Calculated properties

Q: What does PBEsol give for Co₈Mn₃FeGa₄ (Pm3̄m, cubic)?
A: The bulk modulus is 219 GPa.

Q: What does PET-OMat-S (machine-learned potential) give for Sc₂MnS (Cmcm, orthorhombic) (remark: doubtful: it relaxed to a cell whose proportions differ from the given one's by over 8%)?
A: The bulk modulus is 88 GPa.

Q: What does r2SCAN give for MgSc₂O (R3̄m, rhombohedral)?
A: The bulk modulus is 81 GPa.

Task: estimate the r2SCAN result for Hf₅Al₂C₃ (R3̄m, rhombohedral).
Answer: bulk modulus 156 GPa

Q: What does AM05 give for CaIrO3 (Cmcm)?
A: The bulk modulus is 170 GPa.
When it is measured, the bulk modulus is 180.2 GPa (powder, in situ x-ray diffraction under pressure).

Q: What does r2SCAN give for Gd₂CuO₄ (Cmce, orthorhombic)?
A: The bulk modulus is 134 GPa.

Task: estimate the Stillinger-Weber (force field) result for Hg₃Cd₅S₇Se (P3m1, trigonal).
Answer: bulk modulus 63 GPa

Task: estimate the PBEsol result for Pd2AgAl (P4/mmm).
Answer: bulk modulus 158 GPa

Q: What does r2SCAN give for ScZr₂Zn (I4/mmm, tetragonal)?
A: The bulk modulus is 87 GPa.

Task: estimate the MEAM (force field) result for V7Ni (I4/mmm).
Answer: bulk modulus 173 GPa

Q: What does r2SCAN give for CsCl-type YTl (Pm3̄m, cubic)?
A: The bulk modulus is 61 GPa.

Task: estimate the r2SCAN result for AgCrSnSe₄ (Imma, orthorhombic).
Answer: bulk modulus 65 GPa